First-principles data

3R-MoTe$_{2}$ (R3m) | r2SCAN+rVV10 | bulk elastic modulus: 39 GPa [experimental value: MoTe2 (P63/mmc): bulk modulus 39.41 GPa (powder, synchrotron X-ray diffraction in a diamond anvil cell)]
KBePO$_{4}$ (Pna2$_{1}$) | r²SCAN | bulk elastic modulus: 62 GPa
Ba$_{2}$ScAuO$_{6}$ (Fm$\bar{3}$m) | MACE-MPA-0 (machine-learned potential) | bulk elastic modulus: 134 GPa
Ta$_{2}$V$_{3}$Mn (P6$_{3}$/mmc) | r²SCAN | bulk elastic modulus: 228 GPa
AgSiF6 (P-1) | r²SCAN | bulk elastic modulus: 34 GPa
ScIr3B2 (P6/mmm) | r²SCAN | bulk elastic modulus: 273 GPa
BaSr$_{5}$Zn$_{4}$ (P4/mmm) | r²SCAN | bulk elastic modulus: 20 GPa
PtIn$_{3}$ (Cmcm) | r²SCAN | bulk elastic modulus: 88 GPa
Ba3SrCu2O4Se2 (I4mm) | GGA-PBEsol | bulk elastic modulus: 68 GPa
BaSr$_{3}$Ge$_{2}$ (Pmc2$_{1}$) | r²SCAN | bulk elastic modulus: 29 GPa
zincblende GaP (F$\bar{4}$3m) | r2SCAN+rVV10 | bulk elastic modulus: 90 GPa [experimental value: bulk modulus 88 GPa (293 K)]
Na$_{8}$Ca$_{2}$Zr$_{26}$N$_{39}$ (P1) | r²SCAN | bulk elastic modulus: 134 GPa
RuRh2Al8 (Immm) | r²SCAN | bulk elastic modulus: 150 GPa
PuIn$_{2}$ (P6/mmm) | GGA-PBEsol (remark: not the ground state) | bulk elastic modulus: 59 GPa
Pb$_{8}$Ti$_{8}$O$_{23}$ (Pm) | r2SCAN+U | bulk elastic modulus: 63 GPa
MgNi$_{2}$ (Fd$\bar{3}$m) | r²SCAN | bulk elastic modulus: 139 GPa